{"formula": "amorphous 92TiO2·8HfO2", "xc": "r²SCAN+rVV10", "remark": "a learned potential made the glass", "density ρ [g/cc]": 4.39}
{"formula": "Ca2MnInO5", "sg": "P2_1", "xc": "r²SCAN+U", "vibrational Helmholtz energy A_vib at 50 K [meV per atom]": 58, "vibrational Helmholtz energy A_vib at 100 K [meV per atom]": 57, "vibrational Helmholtz energy A_vib at 200 K [meV per atom]": 47, "vibrational Helmholtz energy A_vib at 298 K [meV per atom]": 29, "vibrational Helmholtz energy A_vib at 600 K [meV per atom]": -63, "vibrational Helmholtz energy A_vib at 1000 K [meV per atom]": -242}
{"formula": "zeta′-Au5Sn", "xc": "HSE12", "remark": "without LO-TO splitting", "highest-frequency Γ mode without LO–TO splitting [cm^-1]": 131}
{"formula": "CaCd2P2", "sg": "P-3m1", "case": "negative charge carriers (e⁻)", "xc": "HSE06 + spin-orbit coupling", "900 K Seebeck coefficient when doped to 1e+18 carriers per cubic centimeter [μV K⁻¹]": -517, "900 K Seebeck coefficient when doped to 1e+19 carriers per cubic centimeter [μV K⁻¹]": -337, "900 K Seebeck coefficient when doped to 1e+20 carriers per cubic centimeter [μV K⁻¹]": -222, "900 K Seebeck coefficient when doped to 1e+21 carriers per cubic centimeter [μV K⁻¹]": -118}
{"formula": "SrAlAs", "sg": "Pnma", "xc": "r²SCAN+rVV10", "average Bader charge of Sr [e]": 1.40, "average Bader charge of Al [e]": 0.63, "average Bader charge of As [e]": -2.03}
{"formula": "GaAl2P3", "sg": "Cc", "case": "Mg(Al) defect, Wyck. 4a, frac. coords. 0.5 0.08 0.5", "xc": "r²SCAN with HSE06 band edges", "(0/−) charge transition level above the VBM [eV]": 0.08, "(0/−) charge transition level below the CBM [eV]": 2.21}
{"formula": "SrMgSbF", "sg": "P4/nmm", "xc": "r²SCAN", "centroid of the Sr-projected phonon DOS [cm^-1]": 109, "centroid of the Mg-projected phonon DOS [cm^-1]": 233, "centroid of the Sb-projected phonon DOS [cm^-1]": 106, "centroid of the F-projected phonon DOS [cm^-1]": 219}
{"formula": "MgPdSi(100) surface", "sg": "P2_1/c", "case": "MgSi termination above Pd", "xc": "r²SCAN", "direction-averaged surface stress (tensile positive) [N/m]": 1.1}
{"formula": "Au", "case": "-3% uniaxial deformation along [001]", "xc": "WC", "remark": "doubtful: the k-mesh, or the interpolation on it, may be too coarse", "cell volume per atom [Å³/atom]": 17.1, "lab value": "unstrained Au (Fm-3m): volume 16.88 Å³/atom (293 K, diffraction)"}
{"formula": "Ba2Ca2BiSbSe", "sg": "I4mm", "xc": "r²SCAN shifted to the HSE06 gap + spin-orbit coupling", "calculated absorption onset relative to the band gap [eV]": 0.08, "direct absorption edge (α = 10 μm⁻¹) [eV]": 1.67, "589 nm absorption coefficient due to k-conserving transitions [per μm]": 26, "η_max of an ideal 0.5 μm thick solar cell (direct transitions only) [%]": 17.8}
{"formula": "ScAl3N4", "sg": "Cm", "case": "Mg(Al) defect, Wyck. 2a, frac. coords. 0.24 0 0.9", "xc": "HSE06", "(0/−) charge transition level above the VBM [eV]": 0.85, "(0/−) charge transition level below the CBM [eV]": 4.18}
{"formula": "VFeIr2", "sg": "Pmmm", "xc": "PBEsol", "cell volume per atom [Å³/atom]": 13.0}
{"formula": "YMgGaS4", "sg": "Imma", "xc": "r²SCAN", "first-order pressure coefficient of the electronic gap [meV/GPa]": 1.7, "calculated band gap volume deformation potential [eV]": -0.13, "calculated logarithmic volume derivative of the minimum direct bandgap [eV]": -0.13, "hydrostatic bulk modulus [GPa]": 76.7}
{"formula": "LiBaCrF6", "sg": "P2_1/c", "xc": "r²SCAN+U", "C44 [GPa]": 26.5, "C55 [GPa]": 30.2, "C66 [GPa]": 27.4, "C15 [GPa]": -1.7, "C25 [GPa]": 0.6, "C35 [GPa]": -8.9}
{"formula": "RbCa2Nb3O10", "sg": "P4/mmm", "xc": "r²SCAN", "remark": "has imaginary modes; without LO-TO splitting", "highest-frequency Γ mode without LO–TO splitting [cm^-1]": 938}
{"formula": "beta-Y2Si2O7", "sg": "C2/m", "case": "Mg(Y) defect", "xc": "r²SCAN with HSE06 band edges", "remark": "further charges may be stable", "free-to-bound emission linewidth at 300 K (electron capture in charge state 0) [eV]": 0.81}
{"formula": "ZnPdF5", "sg": "C2/c", "xc": "r²SCAN", "density ρ [g/cc]": 4.61}
{"formula": "LaYCuSi3(010) surface", "sg": "Fmmm", "case": "a half-occupied layer of LaY termination above CuSi3", "xc": "r²SCAN", "work function [eV]": 2.47}
{"formula": "PdPb2(110) surface", "sg": "I4/mcm", "case": "2 Pb termination above Pb", "xc": "r²SCAN", "work function [eV]": 3.92}
{"formula": "RbKIn2Pb2", "sg": "P4mm", "xc": "r²SCAN", "mean atoms-in-molecules (AIM) basin volume for Rb [Å³]": 32.7, "mean atoms-in-molecules (AIM) basin volume for K [Å³]": 25.8, "mean atoms-in-molecules (AIM) basin volume for In [Å³]": 30.1, "mean atoms-in-molecules (AIM) basin volume for Pb [Å³]": 49.9}
{"formula": "CuZn2WO6", "sg": "P1", "xc": "r²SCAN and HSE06", "total (electronic + ionic) dielectric constant": 28.9}
{"formula": "orthorhombic ZnSb", "sg": "Pbca", "xc": "rVV10", "a-axis lattice constant [Å]": 6.377, "b-axis length [Å]": 7.858, "lattice constant c [Å]": 8.254, "lab value": "a = 6.205, b = 7.746, c = 8.103 Å (orthorhombic ZnSb, 300 K, powder XRD, on the paper's own axes)"}
{"formula": "MgCdTe2", "sg": "P3m1", "case": "at 300 K", "xc": "r²SCAN+rVV10", "κph [W m-1 K-1]": 5.6, "phonon thermal conductivity of the isotopically pure crystal [W m-1 K-1]": 5.7, "phonon thermal conductivity for a grain size of 100 nm [W m-1 K-1]": 2.8, "thermal diffusivity of the lattice [mm²/s]": 4.7, "heat capacity at constant volume (Cv) [MJ/(m³ K)]": 1.17, "heat-capacity-weighted relative anharmonic linewidth (% of phonon frequency)": 1.4}
{"formula": "K2Sr3Br8", "sg": "C2/m", "xc": "r²SCAN+rVV10 shifted to the HSE06 gap", "n(0)": 1.64, "electronic dielectric constant": 2.68, "n(589 nm)": 1.66, "static electronic birefringence": 0.008, "589 nm birefringence": 0.008, "Abbe number (νd)": 37}
{"formula": "Ca2Pt5Cu2In", "sg": "P4/mbm", "xc": "r²SCAN", "400–700 nm absorption cross section per volume of a sphere in water in the small-particle limit [μm²/μm³]": 17, "700–1350 nm absorption cross section per volume of a sphere in water in the small-particle limit [μm²/μm³]": 5.3}
{"formula": "GaGe8As", "sg": "R3m", "case": "temperature: 300", "xc": "HSE06", "lattice thermal conductivity along the most conductive direction at 300 K from the Boltzmann transport equation with HSE06 [W m-1 K-1]": 46.10, "average isotopically pure lattice thermal conductivity at 300 K (BTE, HSE06) [W m-1 K-1]": 47.31, "fraction of the scattering of heat-carrying phonons arising from four-phonon (4ph) processes in an HSE06 Boltzmann transport calculation at 300 K [%]": 8.2, "Λ at κ_cum/κL = 0.5 (HSE06 phonon BTE, 300 K) [nm]": 239.9, "lattice contribution to the a-axis thermal conductivity at 300 K (HSE06 + BTE) [W m-1 K-1]": 46.10, "κL along b at 300 K (BTE, HSE06) [W m-1 K-1]": 46.10}
{"formula": "Rb3OI", "sg": "Pm-3m", "case": "Br(I) defect, 1 out of 7", "xc": "PBEsol", "substitution energy E_sub [eV]": -0.25}
{"formula": "LaPtNi2Pd2", "sg": "Cmmm", "xc": "r²SCAN", "avg. distance from Ni to its 8 NNs [Å]": 2.668}
{"formula": "Ga4BAs2Sb3", "sg": "Imm2", "xc": "SevenNet-0+D3(BJ) (machine-learned potential)", "K0 [GPa]": 60}
{"formula": "Li2GeSe3", "sg": "Imm2", "xc": "HSE06", "formation energy per atom [eV per atom]": -0.87}
{"formula": "Mn5Pd6In", "sg": "P2/m", "xc": "r²SCAN", "average Bader charge of Mn [e]": 0.80, "average Bader charge of Pd [e]": -0.75, "average Bader charge of In [e]": 0.51}
{"formula": "Ti2PdPtGe2", "sg": "Pm", "xc": "r²SCAN", "n-type DOS effective mass [m₀]": 1.7, "Nc at 300 K [cm⁻³]": 5.8e+19, "E_CB2 − E_CB1 [eV]": 0.03, "mh [m₀]": 1.2, "hole DOS effective mass [m₀]": 3.8, "NV (300 K) [cm⁻³]": 1.8e+20}